BaSr$_{2}$Ca (P4/mmm, no. 123) was studied in PBEsol with the coupling to phonons, where its electronic specific heat coefficient γ equals 10.63 mJ/(mol K²).
CaMg$_{2}$Cu$_{3}$As$_{3}$ (P4/nmm, no. 129) was studied in hybrid DFT (HSE06), where its calculated direct band gap equals 0.33 eV, its ρ equals 5.26 g/cm^3 and its energy relative to the most stable decomposition products equals 38 meV per atom.
The neutral N vacancy (V$_{N}$) in In$_{2}$CN (R$\bar{3}$m, no. 166) (28-atom cell, μ$_{i}$ = μ$_{i}$(pure element)) was studied in DFT-PBE, where its formation enthalpy equals -0.79 eV.
LiNiSi (P4/nmm, no. 129) was studied in DFT (r2SCAN), where its magnetic moment per atom equals 0.00 Bohr magnetons per atom.
Within DFT (r2SCAN), BaCdO2 (P4/mmm) is found to have a ρ of 6.65 g/cm^3, an energy relative to the most stable decomposition products of 131 meV per atom, an atomization energy per atom of 4.12 eV atom⁻¹ and an electronic density of states at the Fermi level N(E$_{F}$) of 0.09 per eV per atom.
PbHfO3 (R-3c) was studied in r²SCAN+rVV10, where its ρ equals 10.44 g/cm^3 and its atomization energy per atom equals 6.47 eV atom⁻¹.
LiBeB (P2$_{1}$/m, no. 11) was studied in DFT (r2SCAN), where its average volume per atom equals 10.7 Å^3/atom.
AgZn$_{2}$GaS$_{4}$ (I$\bar{4}$, no. 82) was studied in hybrid DFT (HSE06), where its calculated direct band gap equals 2.49 eV.
HfWTi2Si4 (Pm) (+3% biaxial strain in the (010) plane) was studied in SevenNet-l3i5 (machine-learned potential), where its strain energy equals 14.85 meV per atom and its average of the two in-plane principal stresses (tension taken as positive) equals 4.931 GPa.
CdCrF5 (Immm) was studied in r²SCAN+U+rVV10, where its ρ equals 4.39 g/cm^3 and its energy relative to the most stable decomposition products equals 53 meV per atom.
Within PET-OMat-S (machine-learned potential), ZnSiN2 (R-3m) is found to have a bulk modulus B$_{0}$ of 221 GPa.
Within r²SCAN+SOC, Pd2AuSbSn (P3m1) is found to have an average DOS within approximately ±0.2 eV of the Fermi level of 0.372 states/eV per atom.
an ordered YSc$_{0.5}$In$_{0.5}$N$_{2}$(11$\bar{2}$0) slab (R$\bar{3}$m, no. 166) (slab thickness = 6.7 Å) was studied in HSEsol, where its surface EA equals 2.11 eV.
Mn3Co3SiAs2 (P-62m) was studied in DFT-PBE, where its largest atomic magnetic moment equals 2.98 μ_B, its saturation magnetic polarisation J$_{s}$ equals 1.09 T, its absolute value of the spin polarization at E$_{F}$ equals 73 % and its energy of the lowest non-ferromagnetic order relative to the ferromagnetic state equals 26 meV per magnetic atom.
GaCrVF$_{6}$ (R3, no. 146) was studied in r²SCAN+U, where its ΔE$_{f}$ equals -2.68 eV atom⁻¹.
Ca2Ir3Pt6B5 (P3m1) was studied in DFT (r2SCAN), where its ρ equals 13.22 g/cm^3, its atomization energy per atom equals 6.25 eV atom⁻¹ and its electronic density of states at the Fermi level N(E$_{F}$) equals 0.20 per eV per atom.
MgO (under +6.75% shear between [001] and [110]) was studied in DFT-PBEsol, where its Hill shear modulus equals 123.7 GPa, its VRH-averaged elastic modulus E equals 294.3 GPa, its strain energy equals 19.20 meV per atom, its shearing stress equals 9.733 GPa and its VRH Poisson's ratio equals 0.189. Experiment gives unstrained MgO (Fm-3m) a shear modulus of 129 GPa. Experiment gives unstrained MgO (cubic, Fm-3m) a Young's modulus of 300 GPa (polycrystal, 293 K). Experiment gives unstrained MgO (rock salt, Fm-3m) a Poisson's ratio of 0.182 (298 K, Hill average of single-crystal elastic constants, ultrasonic pulse).
Within r²SCAN+rVV10, Sc(SCN)S (P2$_{1}$/m, no. 11) is found to have a calculated direct band gap of 2.10 eV.
Within DFT-PBEsol, B2 RuAl (under +4.5% shear between [110] and [001]) is found to have a lowest zone-center optical phonon frequency (negative if imaginary) of 291.3 cm^-1, an electron-phonon interaction constant lambda of 0.378 and an electron mean free path at 300 K of 8.490 nm.
Al$_{6}$Si$_{4}$Sb (R$\bar{3}$c, no. 167) was studied in DFT (r2SCAN), where its magnetic moment per atom equals 0.00 Bohr magnetons per atom.
Within VASP (PBEsol with hybrid band edges), ZnTe:Li (15% ZnSe, [Li] = 10^16.12 cm⁻³, growth temperature 720 °C, anion share 0.9) is found to have a log10 of the free hole concentration p in cm⁻³ of 16.58, a log10 of the compensating charge density in e/cm³ of 14.12, a log₁₀ of the solute saturation concentration in cm⁻³ of 20.42 and a supersaturation of the dopant of -0.897 eV.
Within DFT (r2SCAN), CaCu5-type YFe$_{5}$ is found to have an average volume per atom of 15.0 Å^3/atom. As measured, it has a volume of 13.90 Å³/atom (diffraction).
Tl$_{2}$MnCl$_{6}$ (I$\bar{4}$, no. 82) was studied in hybrid DFT (HSE06), where its HSE06 band gap equals 1.43 eV.
Within r²SCAN+rVV10, Rb2Hg3Se4 (C222) is found to have a m$_{e}$* of 0.15 m0.